Computed values

Experiment gives MnSe (NaCl type, Fm-3m) a band gap of 2.5 eV. At the GAM level, MnSe [Cmc2₁, #36] shows a calculated bandgap energy of 2.20 eV.
At the r2SCAN+rVV10 level, Nb5V3S20 [Cm] shows a calculated bandgap energy of 0.00 eV.
According to DFT-r2SCAN, Ca₄Ru₆O₁₉ [I23, #197] has a calculated bandgap energy of 0.38 eV.
At the HSE12s level, YCuO3 [R-3c] shows a calculated bandgap energy of 0.00 eV.
At the GW (G₀W₀@HSE06) level, Cd₃InAlS₆ [R3m, #160] (lattice parameters set to Zn₃InAlS₆ values) shows a calculated bandgap energy of 1.05 eV.
At the GW (G₀W₀@r2SCAN) level, Mg₂HgSe₃ [Cc, #9] shows a calculated bandgap energy of 2.69 eV.
At the DFT-HSE06 level, CaVO₂(PO₄) [P2₁/c, #14] shows a calculated bandgap energy of 3.94 eV.
According to DFT-r2SCAN, AgNi₃Al₄ [Cmmm, #65] has a calculated bandgap energy of 0.00 eV.
At the r2SCAN+rVV10 level, LuSeAt [Pmmn, #59] shows a calculated bandgap energy of 2.24 eV.
At the vdW-DF-cx level, TlNbI₃BrCl₂ [P1, #1] shows a calculated bandgap energy of 0.98 eV.
According to DFT-HSE06, C₆H₁₄Cl₂Na₂O₉S₂ [C2/c, #15] has a calculated bandgap energy of 6.66 eV.
At the DFT-HSE06 level, Li₅MgNbP₄ [P4̄2m, #111] shows a calculated bandgap energy of 1.50 eV.
At the DFT-r2SCAN level, Mn₂RuSi [F4̄3m, #216] shows a calculated bandgap energy of 0.00 eV.
According to r2SCAN+rVV10, C₁₆H₈Cl₂N₆NiO₄ [P1̄, #2] has a calculated bandgap energy of 0.90 eV.
According to DFT-HSE06, ThRuH6 [R-3m] has a calculated bandgap energy of 3.28 eV.
At the DFT-r2SCAN level, Na₂CeNpN₄ [P2/m, #10] shows a calculated bandgap energy of 1.13 eV.
According to DFT-HSE06, Cs3RuF7 [P4/mbm] has a calculated bandgap energy of 2.47 eV.
At the HSE03+SOC level, Cu₂CdGeSeTe₃ [Cm, #8] ((001) plane strained biaxially by +1.5%, remaining dimensions unchanged) shows a calculated bandgap energy of 0.29 eV.
At the r2SCAN+rVV10 level, C₈H₄ClN₂OTl [P2₁/c, #14] shows a calculated bandgap energy of 2.55 eV.
Measurements on BaHgSe2 (Pmc21) find a band gap of 1.56 eV (optical diffuse reflectance spectroscopy). At the PBE0 level, BaHgSe₂ [Pmc2₁, #26] shows a calculated bandgap energy of 2.21 eV.
According to r2SCAN+rVV10, Rb₂MgSnCl₆ [Fm3̄m, #225] has a calculated bandgap energy of 3.39 eV.
According to DFT-HSE06, RbAsSe₃ [P2₁, #4] has a calculated bandgap energy of 1.93 eV.
At the GW (G₀W₀@r2SCAN) level, Ag₂S₂O₇ [P1̄, #2] shows a calculated bandgap energy of 5.41 eV.
According to DFT-PBEsol, O3-NaCoO₂ [R3̄m, #166] (ε_[11̄00] = -1%, uniaxial) has a calculated bandgap energy of 0.82 eV.
According to mBEEF, CuCo₅ [P6̄2m, #189] has a calculated bandgap energy of 0.00 eV.
According to WC, In₂Au₄SbBi [Fmmm, #69] has a calculated bandgap energy of 0.00 eV.
At the DFT-HSE06 level, Y₂MgS₃ [P3̄m1, #164] shows a calculated bandgap energy of 0.00 eV.
At the DFT-HSE06 level, Li₄CrOsO₆ [C2, #5] shows a calculated bandgap energy of 2.86 eV.
Experimentally, AgInS2 (I-42d) has a band gap of 1.9 eV (chalcopyrite, 298 K, low-temperature form). According to DD-r2SCANH with spin-orbit coupling, chalcopyrite AgInS2 [I-42d] has a calculated bandgap energy of 1.73 eV.
According to r2SCAN0, Ag₄Cd₂SnGeS₈ [Pm, #6] (at 1.5 GPa) has a calculated bandgap energy of 2.55 eV.
According to DFT-HSE06, Li₂TiN₂ [P3̄m1, #164] has a calculated bandgap energy of 1.90 eV.
Measurements on ZnIn2S4 (R3m) find a band gap of 2.86 eV (300 K, direct, allowed, optical). According to r2SCAN+rVV10, rhombohedral ZnIn₂S₄ [R3m, #160] has a calculated bandgap energy of 0.56 eV.